First-principles data

Task: estimate the r2SCAN+rVV10 result for B3 zinc monoxide.
Answer: average volume per atom 12 Å3/atom
Measurements on ZnO (P63mc) find a volume of 11.90 Å³/atom (293 K, diffraction).

Task: estimate the LDA result for ScAl4P5 in I-4.
Answer: average volume per atom 21 Å3/atom